Calculated properties

- CsSc4FeOsTe2 in P4/mmm: r2SCAN meta-GGA V/N 27 Å³/atom
- rhombohedral Cs2CaNiCl6 (cesium calcium nickel chloride) in R-3m: r²SCAN+U+rVV10 V/N 28 Å³/atom
- TmZnAl in P63/mmc: r2SCAN meta-GGA V/N 20 Å³/atom
- orthorhombic NbVN2 (niobium vanadium nitride) in Pmm2, m/n superlattice, m = 1, n = 1: rev-vdW-DF2 V/N 10 Å³/atom
- cubic CrCo3S4 (chromium cobalt sulfide) in P-43m, +1% biaxial strain parallel to (001): PET-OMat-S (machine-learned potential) V/N 17 Å³/atom
- hexagonal InGaO3 in P63/mmc: SCAN V/N 11 Å³/atom [expt.: volume 11.42 Å³/atom (diffraction)]
- monoclinic Rb3Dy2TmO6 (rubidium dysprosium thulium oxide) in C2/m: r2SCAN meta-GGA V/N 17 Å³/atom
- Sc2O2Se in P63/mmc: r2SCAN meta-GGA V/N 14 Å³/atom
- Sr8Bi5S in I-4: r²SCAN+rVV10 V/N 35 Å³/atom
- trigonal TiZrPtSe6 (titanium zirconium platinum selenide) in P312: rVV10 V/N 24 Å³/atom
- tetragonal Mg2CdZnO4 (magnesium cadmium zinc oxide) in P-4m2, +1% biaxial strain parallel to (001): DFT (PBEsol) V/N 13 Å³/atom
- monoclinic C28H16S2 in P2_1/c, pressurized to 6 GPa: PET-OMAD-S+D3(BJ) (machine-learned potential) V/N 8 Å³/atom [expt.: C28H16S2 (P21/c) at ambient pressure: volume 10.14 Å³/atom (113 K, diffraction)]
- orthorhombic intermetallic Ir3Pt9Al4 in Amm2: SevenNet-l3i5 (machine-learned potential) V/N 15 Å³/atom
- Ca2Au6Si3 in R-3c: r2SCAN meta-GGA V/N 19 Å³/atom
- K3AsP2 in C2/c, -0.8% uniaxial strain along [100]: PET-MAD-S 1.6 (machine-learned potential) V/N 33 Å³/atom
- rhombohedral CsYIn2I6 (cesium yttrium indium iodide) in R3: DFT (PBEsol) V/N 47 Å³/atom